## cubic KPaO₃ (potassium protactinium oxide) in Pm3̄m
r2SCAN results
electronic dielectric constant: 4.11
lowest zone-center optical phonon frequency: 107 1/cm
frequency of the highest optical mode at the Γ point (LO–TO splitting included): 726 1/cm
average frequency of the IR-active modes: 176 1/cm

## trigonal K₆CrMoO₇F₄ in P3m1
r2SCAN results
density: 2.84 g/cm3
E_compound − E_competing phases: 26 meV/atom
cohesive energy per atom: 4.46 eV/atom

## RbMnSe2 in I-4m2
r2SCAN results
density: 4.36 g/cm3
E_compound − E_competing phases: 135 meV/atom
cohesive energy per atom: 3.23 eV/atom
density of states at the Fermi energy: 0.43 per eV per atom

## hexagonal CoSe
r2SCAN results
density: 7.32 g/cm3
E_compound − E_competing phases: 85 meV/atom
cohesive energy per atom: 3.85 eV/atom
density of states at the Fermi energy: 0.51 per eV per atom
experimental value: density = 7.65 g/cm³ (288 to 298 K), cohesive energy = 721 kJ/mol (heats of formation)

## ZnSiN2 in R3m, +1.5% biaxial strain in the (11-20) plane
PET-OMAD-S (machine-learned potential) results
energy relative to the unstrained structure: 5.526 meV/atom
mean in-plane stress (negative in compression): 5.383 GPa

## orthorhombic Y-Al-Sn compound YAlSn in Cmcm
isotropic Eliashberg theory in r²SCAN results
superconducting Tc within the isotropic approximation to Eliashberg theory: 0.0 K

## monoclinic KSbS₂ in P2₁/c
r²SCAN+rVV10 results
computed electronic band gap: 1.83 eV
experimental value: KSbS2 (C2/c): band gap = 1.67 eV (polycrystal, 300 K, database entry flagged as not calculated)

## rhombohedral LiSnP (lithium tin phosphide) in R3̄m
r²SCAN+rVV10 results
density: 4.25 g/cm3
cohesive energy per atom: 3.28 eV/atom
density of states at the Fermi energy: 0.06 per eV per atom